Calculated properties

V2In [I4/mmm], -3% biaxial strain in the (001) plane; r²SCAN; cell parameter a: 3.089 Å; unit-cell parameter c: 9.653 Å; D_calc: 7.812 g cm⁻³; mean distance to the closest neighbouring atom: 2.584 Å; min. In–1NN distance: 2.876 Å; longest In bond length in the first coordination shell: 3.089 Å
MgHfPt2Sb2 [I-42d], electrons; HSE06 + spin-orbit coupling; thermopower at 900 K for a doping level of 1e+18 cm⁻³: 11 μV K⁻¹; thermopower at 900 K for a doping level of 1e+19 cm⁻³: -90 μV K⁻¹; thermopower at 900 K for a doping level of 1e+20 cm⁻³: -130 μV K⁻¹
BaAuGa3 [I4mm]; r²SCAN; CIELAB lightness L*: 80; a*: 5; CIELAB b*: 5; chroma C*: 7
D019 titanium trialuminide; rSCAN; calculated electronic band gap: 0.00 eV [experiment: TiAl3 (phase not stated): band gap 0 eV (metallic, no gap)]
Si/SiGe (Ge fraction 0.1875) heterojunction, (001) orientation, at the in-plane lattice constant of Si0.6875Ge0.3125; HSE06 + spin-orbit coupling; conduction band offset (Si0.8125Ge0.1875 relative to Si): 0.145 eV; valence band offset (Si relative to Si0.8125Ge0.1875): -0.0931 eV; calculated energy gap of Si: 0.918 eV; calculated energy gap of Si0.8125Ge0.1875: 0.969 eV
Au(110) [Fm-3m]/Al2O3(0001) [R-3c] interface, fit 3; r2SCAN+rVV10 (remark: this method failed a lab check: work of separation); work of separation: 1.17 J/m2
orthorhombic Cu2MgSiSe2S2 [Fmm2], T/K = 600; r²SCAN; κ_lat: 2.5 W/mK; phonon thermal conductivity of the isotopically pure crystal: 2.5 W/mK; lattice thermal conductivity of a polycrystal with 100 nm grains: 1.6 W/mK; phonon thermal diffusivity: 1.2 mm²/s; CV/V: 2.00 MJ/(m³ K); mode-heat-capacity-weighted average anharmonic linewidth as a percentage of frequency: 5.8
cubic TaCoRuAl [F-43m]; r²SCAN; magnetic moment per atom: 0.00 μ_B/atom
monoclinic In2Ga2AsP2Sb [P2], +2% biaxial strain parallel to (100); HSE; calculated minimum direct energy gap: 0.414 eV
orthorhombic RbGdZnTe3 [Cmcm]; r2SCAN+rVV10; elastic stiffness C11: 58.2 GPa; elastic stiffness C12: 14.2 GPa; elastic stiffness C13: 9.2 GPa; elastic stiffness C22: 27.3 GPa; elastic stiffness C23: 9.9 GPa; elastic stiffness C33: 66.8 GPa
Ba2PdCu3Sn4 [P-4m2]; r²SCAN; CIELAB lightness L*: 75; a*: 11; CIELAB b*: 9; chroma C*: 15
CuAl2(110) [I4/mcm]/BaAgSb(0001) [P63/mmc] interface; r2SCAN+rVV10 (remark: this method failed a lab check: work of separation); work of separation: 0.934 J/m2
orthorhombic Ni2PdSb [Pmmn], 121Sb Mössbauer effect; r²SCAN; isomer shift at Sb nuclei (InSb standard): 2.83 mm/s; e²qQ for Sb: 0.91 mm/s; principal EFG component Vzz at the Sb site: -2.08 ×10²¹ V/m²; asymmetry parameter η of the Sb EFG tensor: 0.73
BaSbO3 [R3]; RS-DDH; calculated electronic band gap: 4.00 eV [experiment: BaSbO3 (breathing-distorted cubic perovskite, Fm-3m): smallest direct gap 2.54 eV (powder, 300 K, diffuse reflectance spectroscopy)]
HfAg5 [P4/mmm]; r²SCAN; formation energy: 0.04 eV atom⁻¹
Mg2VO3 [Ibam]; r2SCAN+U; calculated minimum direct band gap: 2.32 eV
SmCuCd [P-62m]; r²SCAN; density of states at the Fermi level: 0.73 per eV per atom
tetragonal Ca2Pt3PdZn4 [P-4m2], cadmium-for-zinc substitution (Cd(Zn)) (site 2 of 3), substitution level 1/16; HSE; density of states N(E) averaged over approximately EF ± 0.4 eV: 0.264 states/eV per atom
rhombohedral NaCeTeSe [R3m]; r2SCAN+rVV10; formation energy: -1.75 eV atom⁻¹
monoclinic CaGe4O9 [C2], -1% biaxial strain parallel to (010); r²SCAN; lowest zone-centre optic mode frequency (negative when imaginary): 102.8 1/cm; ε∞ (isotropic average): 3.271; n_avg (long-wavelength limit, mean over directions): 1.808
monoclinic Pb6S4SeTe [Cm]; r2SCAN+rVV10; cell parameter a: 14.79 Å; unit-cell parameter b: 4.215 Å; unit-cell parameter c: 12.80 Å
cubic Ru2ZnSn [Fm-3m]; r²SCAN (remark: metallic, and in good metals electrons carry most of the heat); K/G: 2.30; longitudinal speed of sound: 5.46 km s⁻¹; transverse wave speed cT: 2.87 km s⁻¹; Debye sound velocity vD: 3.21 km s⁻¹; Debye temperature TD: 388 K; minimum phonon thermal conductivity: 1.0 W/mK
tetragonal Nb2OsPtSn2 [I-42d]; r²SCAN; E_hull: 0.0 meV/atom; cohesive energy: 6.02 eV atom⁻¹; D_calc: 11.11 g cm⁻³; ΔHf (incl. SOC): -0.484 eV atom⁻¹
cubic LiLuNiPb [F-43m]; r²SCAN; harmonic average of the effective mass of holes over crystal directions: 0.218 m_0
Sr8Ru3N8 [C2/m]; r²SCAN; volume per atom: 19.4 Å^3/atom
Cs2NaEuF6 [Fm-3m]; r²SCAN; separation of the valence-band edges of the two spin channels: 1.89 eV
monoclinic Rb4IrS4 [C2/m]; HSE (remark: not the ground state); formation energy: -0.81 eV atom⁻¹
monoclinic TlIn2PuCl6 [P21/c]; r2SCAN+U; E_hull: 38 meV/atom; D_calc: 4.53 g cm⁻³
hexagonal YNi3Au2 [P6/mmm]; MACE-MPA-0 (machine-learned potential); incompressibility: 138 GPa
orthorhombic CaY2Te4 [Cmcm]; r2SCAN+rVV10; principal EFG component Vzz at the Ca site: 2.44 ×10²¹ V/m²; asymmetry parameter η of the Ca EFG tensor: 0.40; Ca quadrupolar coupling constant CQ (absolute value): 2.41 MHz; highest nuclear quadrupole resonance frequency of calcium: 0.508 MHz; principal EFG component Vzz at the Y site: -2.63 ×10²¹ V/m²; asymmetry parameter η of the Y EFG tensor: 0.12
monoclinic Ba3Si4P6 [P21/m], T/K = 600; r²SCAN; third- to second-order force ratio F3/F2 in percent at classical thermal displacements: 24; percentage contribution of four-phonon processes to the scattering of heat-carrying phonons: 23; tunnelling contribution as a percentage of thermal conductivity: 31
wurtzite gallium nitride [P63mc], phosphorus-for-gallium substitution (P(Ga)); r2SCAN with HSE06 band edges (remark: further charges may be stable); double donor level (+/2+) above Ev: 3.09 eV; double donor level (+/2+) below Ec: 0.11 eV; donor level (0/+) above Ev: 3.17 eV; donor level (0/+) below Ec: 0.03 eV